Calculated properties

[r2SCAN] V6C5 (P3112), dilute Ba_V (remark: with a chemical potential of -1.21 eV for the replaced atom): enthalpy of solution from the pure element = 7.49 eV
[r2SCAN+rVV10 shifted to the HSE06 gap] Ag2CdGeTe2Se2 (C2): refractive index in the long-wavelength limit = 3.06, electronic contribution to the dielectric constant = 9.38, refractive index at 589 nm = 3.21, static electronic birefringence = 0.178, optical anisotropy Δn (589 nm) = 0.825, direct-transition absorption onset at α = 1 × 10⁴ cm⁻¹ = 0.85 eV
[Meep, on r2SCAN with the gap of HSE06] nickel dioxide (C2/m), gap: HSE06: two-pitch best-focus delta of the mask = 10.3 nm, dense-line contrast of the mask = 93.4 %
[r2SCAN] AgIn5O8 (F-43m): solar absorptance of an opaque sample = 88 %, luminous transmittance of a 10 nm thick film = 93 %, average interband dielectric loss factor ε″ over the 800–2500 nm band = 1.4
[r2SCAN] Hf2CuZn (Amm2): Hf 5d orbital occupancy per atom = 3.3, Hf 5d-band center vs. EF (occupied states) = -1.80 eV, Cu 3d orbital occupancy per atom = 9.6, Cu 3d-band center vs. EF (occupied states) = -3.52 eV, Zn 3d orbital occupancy per atom = 9.9, Zn 3d-band center vs. EF (occupied states) = -7.37 eV
[r2SCAN] DyHfN2 (R-3m): bulk elastic modulus = 228 GPa
[PBEsol] Ti3O (R32): E_form = -1.5 eV per atom
[r2SCAN] CaIrInSn (Amm2): plasma frequency = 4.25 eV, Fermi velocity vF (rms) = 6.20 ×10⁵ m/s, bulk resistivity × electron mean free path = 17.5 ×10⁻¹⁶ Ω m², smallest intraband plasma frequency = 3.32 eV, highest plasma frequency ωp in any direction = 4.96 eV, resistivity–mean free path product along the best axis = 13.0 ×10⁻¹⁶ Ω m²
[r2SCAN+rVV10] BiPaS4 (C2/m): Bi 6s orbital occupancy per atom = 2.0, occupied Bi 6s band centre relative to the VBM = -9.45 eV, Bi 6p orbital occupancy per atom = 2.1, Pa 6d orbital occupancy per atom = 2.7, Pa 5f orbital occupancy per atom = 1.7, occupied Pa 5f band centre relative to the VBM = -1.21 eV
[BLYP] gamma-germanium nitride: G_iso = 147 GPa, effective isotropic Young modulus Y = 349 GPa, aggregate Poisson's ratio = 0.186, elastic modulus C11 = 308 GPa, elastic modulus C12 = 124 GPa, elastic modulus C13 = 124 GPa [experiment: shear modulus = 141 GPa (γ, spinel, nanoindentation)]
[r2SCAN] PdGe (P63/mmc): resistivity–mean free path product along the worst axis = 9.16 ×10⁻¹⁶ Ω m²
[HSE06] Na4Ga2S5 (P21/c): E_form = -1.1 eV per atom
[r2SCAN] SrTiF6·2H2O (P21/c): root-mean-square displacement of fluorine atoms along a at 298 K = 0.166 Å, root-mean-square displacement of fluorine atoms along b at 298 K = 0.168 Å, F c-axis RMS displacement at 298 K = 0.167 Å
[r2SCAN] Ca4GaSb (Pnma): ΔE(VB1–VB2) = 0.00 eV
[r2SCAN] Zr3Zn3N (Fd-3m): nearest-neighbour Zr–N distance = 2.26 Å, nearest-neighbour Zn–Zn distance = 2.59 Å
[r2SCAN] Pd3Al (Pm-3m): volume = 15 Å3/atom
[r2SCAN] rutile germanium dioxide (P42/mnm), Va_Ge-As_Ge pair (remark: the host may rearrange around As_Ge–v_Ge(0); As_Ge–v_Ge can rearrange into a lower defect): metastable (0/1−) defect level above the top of the valence band = 0.31 eV
[r2SCAN] Y2CF2 (P-3m1), at 300 kelvin: cubic-to-harmonic force ratio in percent at classical thermal displacements = 15, 4ph percentage of the scattering rate of heat-carrying modes = 7, percent of lattice heat conduction due to interband phonon tunneling = 3
[HSE06] Bi6O7Cl3F (Pnma): calculated min. direct gap = 3.99 eV, calculated Eg^SOC = 3.41 eV, calculated smallest direct gap including spin–orbit coupling (SOC) = 3.48 eV
[r2SCAN] Pd4Cu3Al2 (I4/mmm), (109) face: electron work function = 4.8 eV
[r2SCAN] YBi2Cu2O4Se2 (I4/mmm): Re εr at 633 nm wavelength = 7.5, ε″(633 nm) = 1.8
[r2SCAN] AgZnCr4Se8 (F-43m), neutral Va_Cr, Cr-rich limit: defect formation energy without geometry optimisation = 4.39 eV, net moment change = -5.6 μB
[r2SCAN] Y8CuGa2 (C2/m): Y 4d orbital occupancy per atom = 2.1, Y 4d-band center vs. EF (occupied states) = -1.26 eV, Cu 3d orbital occupancy per atom = 9.7, Cu 3d-band center vs. EF (occupied states) = -3.18 eV, Ga 4s orbital occupancy per atom = 1.2, Ga 4s-band center vs. EF (occupied states) = -6.32 eV
[HSE06] SrLaAlO4 (I4mm): calculated min. direct gap = 4.82 eV, density = 5.98 g/cm3, ΔE vs. competing phases = 7 meV per atom [experiment: SrLaAlO4 (tetragonal, I4/mmm): density = 5.93 g/cm³]
[r2SCAN] barium (Im-3m), (211) face, Ba-terminated, with Ba beneath: surface relaxation Δz of the outer Ba atoms (relative to the slab center, outward positive) = -0.13 Å
[r2SCAN+U] BaLa2MnO6 (Cm): E_form = -3.0 eV per atom
[r2SCAN] ordered In0.4Ga0.2Al0.4N (R3m) (remark: doubtful): orientationally averaged electronic relative permittivity εr,∞ = 5.753, mean long-wavelength refractive index = 2.399
[r2SCAN] CaPt2Sb2 (P21/m): calcium electric field gradient (Vzz) = 2.69 ×10²¹ V/m², η of the EFG at Ca = 0.63, absolute value of the nuclear quadrupole coupling constant of calcium = 2.66 MHz, position of the highest-frequency peak in the calcium NQR spectrum = 0.545 MHz
[LDA] indium (Im-3m): density of electronic states g(E) within roughly 0.2 eV on either side of the Fermi level = 0.437 states/eV per atom, elastic modulus C11 = 48.27 GPa, elastic modulus C12 = 51.93 GPa, elastic modulus C44 = 11.79 GPa
[LDA] Li3N (Pm-3m), -1.5% uniaxial strain along [001]: volume = 14 Å3/atom [experiment: unstrained Li3N (P6/mmm): volume = 11.36 Å³/atom (diffraction)]
[r2SCAN with HSE06's shift] non-crystalline Si–Zr–Y–B–O (23.6 at.% Si, 5.1 at.% Zr, 3.1 at.% Y, 2.4 at.% B and 65.8 at.% O) (remark: a learned potential made the glass): calculated optical gap E_opt from Tauc extrapolation = 6.075 eV, refractive index at 633 nm = 1.628
[PBEsol] LiLa2CuO2S2 (P-4m2), ε_biax = +1.6% in the (100) plane: lowest optical phonon frequency at Γ (imaginary shown as negative) = 64.14 1/cm, orientationally averaged electronic relative permittivity εr,∞ = 6.505, mean long-wavelength refractive index = 2.550